Simulation summary

Calculations on ordered In0.5Ga0.5N (space group P3m1) with PBE+D3(BJ) yield a calculated smallest direct gap of 0.229 eV. As measured, In0.5Ga0.5N (alloy, wurtzite, P63mc) has a band gap of 1.75 eV (film, 295 K, optical absorption).
Calculations on B2PSb (space group P-4m2) (at 4 GPa) with GW (G0W0 from PBEsol) yield a calculated smallest direct gap of 1.149 eV.
With GW (G0W0 from PBE), we obtain for ZnS (space group F-43m) (on the lattice of ZnSe) a calculated smallest direct gap of 2.618 eV. When ZnS (sphalerite, F-43m) is measured, the band gap is 3.8 eV (p-type).
Calculations on NbCl4 (space group C2/m) (at 2 GPa) with HSE06@PBE yield a calculated smallest direct gap of 1.912 eV.